Task: estimate the r2SCAN result for SrZn₂Ge₂ (space group No. 139).
Answer: density 5.96 g cm⁻³, ΔE vs. competing phases -14 meV per atom, cohesion energy 2.92 eV atom⁻¹ and density of states at the Fermi level 0.17 per eV per atom

Task: estimate the r2SCAN result for LaMgGa (space group No. 189).
Answer: density 5.03 g cm⁻³, ΔE vs. competing phases -45 meV per atom, cohesion energy 3.38 eV atom⁻¹ and density of states at the Fermi level 0.15 per eV per atom

Q: What does r2SCAN+rVV10 give for Be₂ReO₅F (space group No. 2)?
A: The shear elastic modulus is 27 GPa and the modulus of elasticity in tension is 65 GPa.

Q: What does r2SCAN give for CaU₂N₄ (space group No. 166)?
A: The calculated E_g (direct) is 0.77 eV.

Task: estimate the VASP (PBEsol with hybrid band edges) result for a crystal of GaAs with magnesium doping of 10^17.6 per cm³, thermally annealed at 550 °C following 720 °C growth at anion share 1 under hydrogen at 10^−1 bar.
Answer: log₁₀ of the free-hole density n_h in cm⁻³ 17.49, acceptor ionisation energy 0.0203 eV, log10 of the compensating charge density in cm⁻³ 16.71 and dopant supersaturation -0.419 eV

Task: estimate the r2SCAN result for ThSe₂ (space group No. 189).
Answer: optical dielectric constant 10.21, min. optical phonon freq. 42 cm-1, highest Γ-point phonon frequency including LO–TO splitting 216 cm-1, total hyperbolic bandwidth 111 cm-1 and lowest polar phonon frequency 47 cm-1

Task: estimate the r2SCAN result for RbSiF5 (space group R32).
Answer: E_form -3.37 eV atom⁻¹

Task: estimate the r2SCAN result for Lu₄IrAu₃ (space group No. 229).
Answer: density 14.87 g cm⁻³, cohesion energy 5.25 eV atom⁻¹ and density of states at the Fermi level 0.52 per eV per atom

Q: What does r2SCAN give for BS2 (space group Cm)?
A: The E_form is -0.43 eV atom⁻¹.

Task: estimate the HSE06 result for NaLu2AuO4 (space group P-3m1).
Answer: calculated E_g (direct) 3.70 eV

Task: estimate the DFT (HSE06) result for MnV₃O₆ (space group No. 1) (start: HSE06).
Answer: HSE06 band gap before the G0W0 quasiparticle correction 1.86 eV

Task: estimate the r2SCAN result for SiO2: α-quartz with 1 B and 2 N added, and 1 O and 1 Si removed, structure a9fe6a.
Answer: E − E_initial -2.62 eV

Q: What does r2SCAN+rVV10 give for NaLuTe₂ (space group No. 141)?
A: The magnetic moment is 0.00 μ_B/atom.

Measurements on Rh2O3 (III, Pbca) find a band gap of 1.2 eV.
Q: What does G0W0 from r2SCAN give for Rh₂O₃(II)?
A: The smallest direct energy gap from single-shot GW with r²SCAN orbitals and eigenvalues is 1.49 eV and the E_g,dir − E_g (G0W0 on r2SCAN) is 0.01 eV.

In the lab, LaCoO3 (Pm-3m) shows a volume of 11.15 Å³/atom (diffraction).
Task: estimate the r2SCAN+U result for rhombohedral perovskite LaCoO₃.
Answer: volume per atom 11.2 Å³ per atom

Task: estimate the r2SCAN+rVV10 result for Li2Mn2BiAs (space group P4/nmm).
Answer: E_form -0.51 eV atom⁻¹